Simulation summary

| formula | space group | experiment | functional | remark | net magnetization [μB per atom] |
|---|---|---|---|---|---|
| stannite-type CuZn₂InSe₄ | - | - | r2SCAN | - | 0.00 |
| AgBiNiF6 | P-31c | - | r²SCAN+U | - | 0.00 |
| BaMgAl | C2/m, monoclinic | - | r2SCAN | - | 0.12 |
| BaBS₃ | P2₁/c, monoclinic | - | r2SCAN | - | 0.00 |
| Na₃V(AsO₄)(CO₃) | P2₁/m, monoclinic | - | r²SCAN+U | - | 0.00 |
| Ba₆AuI₃Br₂ | C2/m, monoclinic | - | r²SCAN+rVV10 | - | 0.00 |
| plutonium monosilicide | Pm3̄m, cubic | PuSi (Pnma): saturation moment per atom = 0.165 μB (saturation magnetisation) | GAM | - | 2.78 |
| Ti₈VBi₂ | C2/m, monoclinic | - | r2SCAN | - | 0.00 |
| MgV₄O₈ | Imm2, orthorhombic | - | HSE06 | - | 0.00 |
| YCo₄Ga₈ | I4/mmm, tetragonal | - | r2SCAN | the magnetic order is undecided | 0.00 |
| Ba₃Sc₄O₉ | R3̄, rhombohedral | - | HSE06 | - | 0.00 |
| CePu₂H₈ | Immm, orthorhombic | - | r2SCAN | - | 0.00 |
| MgTaAs2 | P63/mmc | - | r2SCAN | - | 0.00 |
| AgAu₂F₈ | P1̄, triclinic | - | r²SCAN+rVV10 | - | 0.00 |
| Ta₂NbO₇F | Cm, monoclinic | - | r2SCAN | - | 0.00 |
| orthorhombic copper niobate | - | - | r²SCAN+U | - | 0.00 |
| Bi₂Mg₅NiO₉ | Aem2, orthorhombic | - | PBE0 | - | 0.00 |
| Cs₂NaCrI₆ | P3̄m1, trigonal | - | r²SCAN+U+rVV10 | - | 0.00 |
| LaSnBi | Cmcm, orthorhombic | - | r2SCAN | - | 0.00 |
| indium suboxide | Cmcm, orthorhombic | - | r2SCAN | - | 0.00 |
| Ba2CaCu2ZnO6 | P4/mmm | - | r2SCAN | - | 0.00 |
| double perovskite La₂NiIrO₆ | - | - | r²SCAN+U | - | 0.10 |
| PrCuO2 | P63/mmc | - | r2SCAN | 4f moments left out | 0.00 |
| PbAl3(BO3)4 | R32 | - | r2SCAN | - | 0.04 |
| Ce₄Ni₆Al₂₃ | C2/m, monoclinic | - | r2SCAN | - | 0.00 |
| La3Co2Zn2 | C2/m | - | r2SCAN | - | 0.00 |
| PtTi₄Te₈ | P3̄m1, trigonal | - | r2SCAN | - | 0.00 |
| Rb2Pu2O5 | P4/mmm | - | r2SCAN | - | 0.00 |
| Cs₃Mo₄O₄(PO₄)₃ | P1, triclinic | - | r²SCAN+U | - | 0.15 |
| Zn(OH)Cl | P6₃mc, hexagonal | - | HSE06+D3 | - | 0.00 |
| Ho₂Ni₂Cd₃ | Cmmm, orthorhombic | - | r2SCAN | 4f moments left out | 0.00 |
| Sc₄AuZnC₂ | P6̄m2, hexagonal | - | r2SCAN | - | 0.03 |